DFT results

- Yb3Ge5 (P-62m): r²SCAN shear modulus 47.4 GPa, modulus of elasticity in tension 112 GPa, Poisson coefficient 0.18, ρ_calc 8.56 g cm⁻³, bulk modulus B 58.6 GPa, elastic anisotropy index Aᵁ 0.03 [observed: density = 8.77 g/cm³ (Th3Pd5 type, X-ray diffraction)]
- Sr2ScRuO6 (C2/m): r²SCAN largest local moment 1.54 μ_B [observed: Sr2ScRuO6 (P21/c): ordered moment = 1.97 μB (for Ru, 3 K, neutron powder diffraction)]
- CeKRb2Br6 (P21/c): r2SCAN+U convex hull distance ΔE_hull 16 meV/atom, ρ_calc 3.48 g cm⁻³
- ThSrNa2Br8 (P2/m): r2SCAN+rVV10 calculated minimum vertical band gap in the presence of SOC 3.38 eV
- Ti2RbBr9 (P2/c), Ta atom occupying a Ti lattice site: r2SCAN+rVV10 with HSE06 band edges unpaired electron count at charge +1 0.00, unpaired electron count at charge 0 1
- YRh4Ge2 (Pnma): r²SCAN shear modulus 64.7 GPa, modulus of elasticity in tension 174 GPa, Poisson coefficient 0.34, ρ_calc 9.86 g cm⁻³, bulk modulus B 183 GPa, elastic anisotropy index Aᵁ 0.34
- orthorhombic PdS2 (Pbca): HSE06 calculated band-gap energy 1.8 eV [observed: band gap = 0.7 eV]
- Sn2Se2S (Cmc21): r2SCAN+rVV10 Drude plasma energy ħΩ_p 3.97 eV, r.m.s. Fermi speed 5.81 ×10⁵ m/s, ρ_0λ product 19.8 ×10⁻¹⁶ Ω m², smallest intraband plasma frequency 2.67 eV, largest principal plasma frequency 5.70 eV, product of bulk resistivity and mean free path (ρ_0λ) along the optimal axis 10.7 ×10⁻¹⁶ Ω m²
- Eu3Re2O10 (C2/m): HSE06 calculated spin-resolved band gap (one channel) 2.06 eV
- BeGeSe3 (Cc): r²SCAN average volume per atom 23 Å³ per atom
- La6CSe5 (C2/m): r2SCAN+rVV10 ΔH_f -2.0 eV/atom
- olivine-type Mg2SiS4(201) surface (Pnma), S termination above half a layer of Mg, MgS and S, from the bulk band edges: HSE06 surface ionization energy 6.9 eV
- AuPt9Rh2 (P4/mmm): r²SCAN μ_0M 0.42 T, Fermi-level spin polarization -33 %
- Ru2MgBaO8 (I-4): HSE06 (remark: doubtful: it includes the strain energy of another functional's geometry) energy of mixing ΔE_mix (reference states: BaRuO4 and MgRuO4, both in space group I41/a) 116.2 meV/atom
- Al4Ag3CuO8 (R-3m): r2SCAN+D4 electron band mass 0.57 mₑ
- TaNbPd3 (Cmcm), on the lattice of TaNbAu3: PBEsol minimum optical phonon frequency ω_min at the Γ point (imaginary modes negative) 64.16 cm-1
- perovskite samarium scandate: r²SCAN largest eigenvalue of κ_lat (r2SCAN, phonon BTE, T = 300 K) 5.00 W/mK, r2SCAN-calculated κ_ph/CLTE at T = 300 K 0.60 MW/m
- CoNa9Si6O18 (R-3): r2SCAN+rVV10 ρ_calc 3.16 g cm⁻³, decomposition energy ΔE_d (compound minus competing phases) 44 meV/atom, crystal binding energy relative to isolated atoms 5.33 eV/atom
- AuNiTa6 (Pm-3): r²SCAN abs. cross section per particle volume (small sphere in water, 400–700 nm) 11 μm²/μm³, abs. cross section per particle volume (small sphere in water, 700–1350 nm) 3.3 μm²/μm³
- CuBaSeF (P4/nmm), Br atom occupying a Se lattice site: DD-RSH-CAM (1−/1+) charge transition level above the VBM 2.81 eV, (1−/1+) charge transition level below the CBM 0.61 eV
- B6P (R-3m), O on P's site: r2SCAN with HSE06 band edges zero-phonon transition energy for hole capture by the q = -1 defect 2.24 eV, lattice relaxation energy for hole capture by the -1 charge state 0.27 eV, mean energy of the phonons coupled to hole capture by a centre of charge -1 64 meV, lower-bound estimate of the Huang–Rhys parameter S for hole trapping in charge state -1 4.2, crossing-point barrier for nonradiative multiphonon hole capture by the center in charge state -1 3.65 eV, E_em (radiative h⁺ capture, initial charge -1) 1.97 eV
- triclinic copper tungstate: LAK isotropic shear modulus 54.6 GPa, aggregate Young's modulus 141 GPa, polycrystalline Poisson's ratio ν 0.293, C11 185 GPa, C12 103 GPa, C13 106 GPa
- tetragonal CuAlSe2(101) grown on tetragonal K2HgO2(001): r2SCAN+rVV10 with HSE06 band edges VBM of CuAlSe2 relative to K2HgO2 -1.52 eV, CBM of CuAlSe2 relative to K2HgO2 -2.50 eV
- Y5ZrP6 (C2/m): r²SCAN Y 4d contribution to N(E_F) in states per eV per Y atom 0.22, Zr 4d contribution to N(E_F) in states per eV per Zr atom 0.44, P 3p contribution to N(E_F) in states per eV per P atom 0.068
- elpasolite Cs2KScCl6 (Fm-3m), holes: HSE06 + SOC peak thermoelectric power factor per relaxation time at 300 K 21 ×10¹⁰ W/(m K² s), peak thermoelectric power factor per relaxation time at 600 K 27 ×10¹⁰ W/(m K² s), peak thermoelectric power factor per relaxation time at 900 K 28 ×10¹⁰ W/(m K² s)
- MgInGaF6 (P312), at 300 K: r²SCAN intragranular κ_lat along the a axis (grain size 100 nm) 1.3 W/mK, κ_L along b in a single 100 nm grain 1.3 W/mK, phonon thermal conductivity in the c direction inside one 100 nm grain 0.40 W/mK
- Y3SbTe2 (P-3m1), on the lattice of In3SbTe2: r²SCAN ρ_ph(300 K) in the ab plane 35.39 μΩ cm, phonon contribution to the c-axis resistivity at 300 K 32.94 μΩ cm, EPC constant λ 0.521, mean free path l_e of conduction electrons at 300 K 4.800 nm
- Y3Pt3InSb2 (Imm2), (100) surface: r²SCAN surface energy σ 1.2 J/m^2
- BiFe2Sc6 (Immm): r2SCAN + SOC spin contribution to the magnetization 0.08 T
- CsBr3 (Pnma): HSE06 calculated band-gap energy 3.3 eV
- Ir(001)/LiTaO3(11−20) stack: r2SCAN+rVV10 separation between the metal and substrate slabs 1.53 Å
- IrCo4 (I4/m): r²SCAN color coordinate L* 83, CIELAB a* -1